First-principles data

- Sn4As3 (R-3m, No. 166): rev-vdW-DF2 volume 25.7 Å³/atom; vs measured: volume = 24.76 Å³/atom (diffraction)
- BaCaMg4Bi4 (Cmme): r2SCAN meta-GGA energy of formation -0.65 eV/atom